DFT results

## GaMgSrBa (F-43m, #216)
r²SCAN results
volume: 34.8 Å³ per atom

## alpha-cristobalite SiO2 (P41212)
r²SCAN results
volume: 14.3 Å³ per atom
lab value: volume 14.27 Å³/atom (296 K, diffraction)

## PtZn (Pmmn)
GGA-PBEsol results
volume: 14.3 Å³ per atom
lab value: PtZn (P4/mmm): volume 14.40 Å³/atom (diffraction)

## ZrRb2Te3O12 (R-3m, #166)
r²SCAN results
volume: 15.2 Å³ per atom

## Mg2LuYP2O2 (P2/m, #10)
MACE-MPA-0+D3(BJ) (machine-learned potential) results
volume: 16.7 Å³ per atom

## LiGa2V3O8 (R-3m)
HSE06 results
volume: 10.1 Å³ per atom

## ordered Cs0.5Li0.5NpSe2 (Cmcm, #63)
r²SCAN+rVV10 results
volume: 29.3 Å³ per atom

## Ti3OsIr (P4mm), no spin
r²SCAN results
volume: 15.0 Å³ per atom

## Ag2PdSc3 (P4/mmm, #123)
r²SCAN results
volume: 19.2 Å³ per atom

## ZnHg5Se2Te4 (P3m1, #156)
r²SCAN results
volume: 32.3 Å³ per atom

## SnCuPd2 (I4/mmm, #139), -4.5% (010) biaxial strain
MACE-MPA-0 (machine-learned potential) results
volume: 15.4 Å³ per atom

## Zr2BN (Cmcm)
GGA-PBEsol results
volume: 12.6 Å³ per atom

## ordered Hg0.2Mg0.8S (I-4m2, #119)
r²SCAN+D4 results
volume: 23.1 Å³ per atom

## VTi15Si16 (Cm, #8)
r²SCAN results
volume: 14.6 Å³ per atom

## Hf4Te3SeH4I4 (R3m, #160)
r²SCAN+D3(BJ) results
volume: 22.2 Å³ per atom

## BiBr2I (C2/m)
MACE-MPA-0+D3(BJ) (machine-learned potential) results
volume: 39.1 Å³ per atom